{"compound": "KAg₃S₂", "space_group": "P3̄m1, No. 164", "method": "DFT (r2SCAN)", "ρ [g cm⁻³]": 4.31, "ΔE vs. competing phases [meV atom⁻¹]": 32, "cohesive energy of the solid [eV atom⁻¹]": 3.04}
{"compound": "Mn₃Fe₂Se₆", "space_group": "C222, No. 21", "method": "DFT (r2SCAN)", "ρ [g cm⁻³]": 4.61, "cohesive energy of the solid [eV atom⁻¹]": 3.75}
{"compound": "Li₂SnO₃", "space_group": "C2/m, No. 12", "method": "DFT-PBE", "computed energy band gap [eV]": 3.1}
{"compound": "MgMn6Ga4Sn2", "space_group": "P6/mmm", "system": "double counting: fixed, kelvin: 600", "method": "PBEsol+DMFT at 600 K with a fixed double counting, paramagnetic", "charge gap of the paramagnetic DMFT solution [eV]": 0.0, "maximum persistent local magnetic moment along one axis in the paramagnetic state (DMFT) [μ_B]": 2.9, "largest equal-time local moment along one axis in DMFT [μ_B]": 3.22}
{"compound": "α-GeTe", "system": "at 4.5 GPa", "method": "PBEsol0", "remark": "doubtful: the k-points may have missed a band edge, or a crossing of bands", "computed energy band gap [eV]": 1.1, "observed": "GeTe (distorted rock salt, R3m) at ambient pressure: band gap 0.6 eV"}
{"compound": "TlCuFe₂Te₄", "space_group": "Fmm2, No. 42", "method": "r2SCAN+rVV10", "maximal altermagnetic spin-splitting energy [eV]": 0.30, "mean altermagnetic spin-splitting energy ⟨ΔE⟩ [eV]": 0.055, "altermagnetic (AM) stabilisation energy ΔE = min(E_non-AM) − min(EAM) [meV per magnetic atom]": 3.2}
{"compound": "LiZnP", "space_group": "F4̄3m, No. 216", "system": "at 4 GPa", "method": "PET-OMat-S (machine-learned potential)", "mean phonon thermal conductivity κph at a temperature of 300 K [W m-1 K-1]": 12.75, "directionally averaged lattice thermal conductivity at 300 K without isotope scattering [W m-1 K-1]": 13.20}
{"compound": "AlTi", "space_group": "P6₃/mmc, No. 194", "method": "DFT (r2SCAN)", "compression modulus [GPa]": 113, "observed": "AlTi (γ, P4/mmm): bulk modulus 110 GPa (298 K)"}
{"compound": "Mg₂ZnO₃", "space_group": "P3̄m1, No. 164", "method": "SevenNet-l3i5 (machine-learned potential)", "formation enthalpy [eV atom⁻¹]": -2.2}
{"compound": "zincblende TiC(110) slab", "space_group": "F4̄3m, No. 216", "system": "10.0-Å-thick slab", "method": "DFT-PBE", "surface formation energy [J m-2]": 1.9, "observed": "TiC (Fm-3m): mean surface energy 1.19 J/m² (polycrystal)"}
{"compound": "PrPd₂In₇", "space_group": "I4/mmm, No. 139", "method": "r2SCAN+rVV10", "remark": "4f moments left out", "net magnetization [μ_B/atom]": 0.0}
{"compound": "VOF₂", "space_group": "Pna2₁, No. 33", "method": "r2SCAN+U", "maximum magnetic moment on an individual atom [μ_B]": 0.74, "saturation magnetization [T]": 0.00, "ferromagnetic stabilization energy relative to the lowest competing magnetic order [meV per magnetic atom]": -6}
{"compound": "Li₂Ga₂Te₃", "space_group": "C2/m, No. 12", "method": "r2SCAN+D4", "computed energy band gap [eV]": 1.2}
{"compound": "YTeSe", "space_group": "P4/nmm", "method": "DFT (r2SCAN)", "smallest principal value of ħω_p [eV]": 0.84, "solar absorptivity of a planar surface [%]": 49, "reflectance (633 nm) [%]": 41, "plasmonic figure of merit −ε′/ε″ at 633 nm": 0.00, "absolute reflectance anisotropy between polarizations at 633 nm [points]": 14}
{"compound": "RbGeH₃", "space_group": "R3m, No. 160", "method": "DFT (r2SCAN)", "mean atomic volume [A^3/atom]": 18}
{"compound": "InP", "method": "PET-MAD-S 1.6 (machine-learned potential)", "mean phonon thermal conductivity κph at a temperature of 300 K [W m-1 K-1]": 71.75, "directionally averaged lattice thermal conductivity at 300 K without isotope scattering [W m-1 K-1]": 72.44, "observed": "thermal conductivity 68 W/(m K) (zincblende, 298 K)"}
{"compound": "Ba₂PbSnO₆", "space_group": "Fm3̄m, No. 225", "method": "DFT (r2SCAN)", "ρ [g cm⁻³]": 7.75, "cohesive energy of the solid [eV atom⁻¹]": 4.90, "density of states at the Fermi energy [per eV per atom]": 0.007}
{"compound": "CsCl-type FeSi", "method": "DFT (r2SCAN)", "ρ [g cm⁻³]": 6.87, "cohesive energy of the solid [eV atom⁻¹]": 4.94, "density of states at the Fermi energy [per eV per atom]": 0.129, "observed": "FeSi (cubic, P213): density 6.1 g/cm³ (298 K)"}
{"compound": "Y₂MnCo₃", "space_group": "P6/mmm, No. 191", "method": "DFT (r2SCAN)", "net magnetization [μ_B/atom]": 0.0}
{"compound": "Ra₂LuSbO₆", "space_group": "Fm3̄m, No. 225", "method": "DFT (r2SCAN)", "formation enthalpy [eV atom⁻¹]": -2.9}
{"compound": "CsLiMoO₄", "space_group": "F4̄3m, No. 216", "method": "DFT (r2SCAN)", "formation enthalpy [eV atom⁻¹]": -2.3}
{"compound": "CoMnSiO₄", "space_group": "Cc, No. 9", "system": "double counting: following, kelvin: 600", "method": "PBEsol+DMFT at 600 K", "magnetic-ion contribution to the states at the poorer edge of the DMFT gap (0 if there is no gap or a wide band sets it) [%]": 0.0}
{"compound": "TlCuCrF6", "space_group": "C2/c", "method": "a test of r2SCAN+rVV10's magnetic order (no splitting calculated)", "HSE06-calculated average altermagnetic (AM) splitting of opposite-spin bands [eV]": 0.000}
{"compound": "TlBa₂Nb₃O₁₀", "space_group": "P4/mmm, No. 123", "method": "DFT (r2SCAN)", "remark": "or more", "heaviest principal electron mass [m0]": 50, "mh* along the heaviest direction [m0]": 50}
{"compound": "HgScO₂", "space_group": "R3̄m, No. 166", "method": "r2SCAN+rVV10", "computed energy band gap [eV]": 0.0}
{"compound": "Hf₂CO", "space_group": "R3̄m, No. 166", "method": "DFT (r2SCAN)", "net magnetization [μ_B/atom]": 0.0}
{"compound": "γ′-Fe4C", "space_group": "Pm-3m", "system": "-1.5% uniaxial strain along [111]", "method": "DFT-PBE", "computed energy band gap [eV]": 0.0}
{"compound": "NaCl-type ZrB", "method": "PBEsol, quasi-harmonic to first order", "direction-averaged linear CTE at 300 K from PBEsol [×10⁻⁶ K⁻¹]": 5.8, "mean linear CTE (300–1000 K, PBEsol) [×10⁻⁶ K⁻¹]": 6.8, "GGA-PBEsol mean Grüneisen coefficient at 300 K": 1.21}
{"compound": "wurtzite GaP", "space_group": "P6₃mc, No. 186", "method": "DFT-PBEsol", "remark": "without LO-TO splitting", "ω_max(Γ) [cm⁻¹]": 366, "observed": "GaP (zinc blende, F-43m): highest zone-centre phonon 367 cm⁻¹ (Raman spectroscopy)"}
{"compound": "Ba₃BN₃", "space_group": "P4/mmm, No. 123", "method": "DFT (r2SCAN)", "ρ [g cm⁻³]": 5.23, "cohesive energy of the solid [eV atom⁻¹]": 4.81}
{"compound": "RaCO₃", "space_group": "P6₃mc, No. 186", "method": "DFT (r2SCAN)", "mean atomic volume [A^3/atom]": 16}
{"compound": "LaNiGe", "space_group": "P2₁3, No. 198", "method": "r2SCAN+rVV10", "net magnetization [μ_B/atom]": 0.0}